Simulation summary

As4Te3S3 (Pc)
functional: r2SCAN, of the electrons alone, at long wavelengths
refractive index anisotropy (Δn): 0.903
optical refractive index: 3.290

CsI3Tl2 (Immm)
functional: r2SCAN+rVV10
magnetic moment: 0.00 μB/atom

CaCd2 (P6/mmm)
functional: PBEsol
cell volume per atom: 24.7 Å^3/atom

Sr2OsH6 (Fm-3m)
functional: r2SCAN+rVV10
heat of formation: -0.70 eV atom⁻¹

B5H9 (I4mm)
functional: r2SCAN+D4
heat of formation: -0.04 eV atom⁻¹

BeLiNi2 (Fm-3m)
functional: r²SCAN
cell volume per atom: 9.3 Å^3/atom

AcBr3 (P6_3/m)
functional: r2SCAN+rVV10
density: 5.82 g/cm^3
signed distance to the hull of all other phases (positive above): -432 meV/atom
cohesive energy (E_coh): 4.46 eV atom⁻¹
experiment: density 5.85 g/cm³ (printed as specific gravity)

NaTiO(BO3) (P-6c2)
functional: r²SCAN
density: 3.02 g/cm^3
signed distance to the hull of all other phases (positive above): 61 meV/atom
cohesive energy (E_coh): 6.10 eV atom⁻¹

NaInSe2 (R-3m), +3.6% biaxial strain in the (0001) plane
functional: PBE+rVV10L
cell volume per atom: 25.5 Å^3/atom
experiment: unstrained NaInSe2 (R-3m): volume 23.79 Å³/atom (diffraction)

BaS2 (C2/c)
functional: r2SCAN+rVV10
density: 3.82 g/cm^3
signed distance to the hull of all other phases (positive above): 6 meV/atom
cohesive energy (E_coh): 4.48 eV atom⁻¹
experiment: density 3.84 g/cm³ (YbS2 type, single crystal, X-ray density, X-ray diffraction)

AuBr7Te (P-1)
functional: HSE06
calculated Eg^dir: 2.05 eV

β-MnNaO2
functional: PBE
heat of formation: -1.72 eV atom⁻¹

AsF6K (R-3)
functional: r2SCAN+rVV10
density: 3.28 g/cm^3
signed distance to the hull of all other phases (positive above): 26 meV/atom
cohesive energy (E_coh): 3.82 eV atom⁻¹

LaN (R3m)
functional: GW (G₀W₀@r2SCAN)
calculated E_gap: 1.62 eV

HfN2W (P-6m2)
functional: PET-OMAD-S (machine-learned potential)
remark: without LO-TO splitting
highest-frequency Γ mode without LO–TO splitting: 584 1/cm

F6TiV (P-31c)
functional: PBE
maximum atomic magnetic moment μ_max: 1.88 μ_B
magnetisation μ0M: 0.33 T
FM stabilisation energy against the most favourable competing order: 17 meV per magnetic atom

layered hexagonal MgMoN2
functional: r²SCAN
density: 6.38 g/cm^3
cohesive energy (E_coh): 5.30 eV atom⁻¹

As2K2Rh (Cmcm)
functional: PBEsol
density: 4.17 g/cm^3
electronic DOS g(EF): 0.64 per eV per atom

Cu3LiS4Ti (P-43m)
functional: r²SCAN
density: 3.78 g/cm^3
signed distance to the hull of all other phases (positive above): -38 meV/atom
cohesive energy (E_coh): 4.28 eV atom⁻¹

C2InTi3 MAX phase
functional: r²SCAN
bulk modulus K: 161 GPa

FeHg3Se4 (R3m), double counting: fixed, kelvin: 600
functional: PBEsol+DMFT at 600 K with a fixed double counting
minimum of the magnetic-ion character at the VBM and at the CBM (DMFT, 0 if gapless or if the gap is set by a wide band): 0.0 %

SnPBr (P3m1)
functional: HSE06
calculated Eg^dir: 2.29 eV

Au6HgRb3 (Cmmm)
functional: r²SCAN
density: 9.65 g/cm^3
signed distance to the hull of all other phases (positive above): 27 meV/atom
cohesive energy (E_coh): 2.60 eV atom⁻¹
electronic DOS g(EF): 0.25 per eV per atom

1T-SnSe2 (P-3m1), sheet, 5 layers
functional: PBE+D3(BJ)
cleavage energy: 0.39 J/m²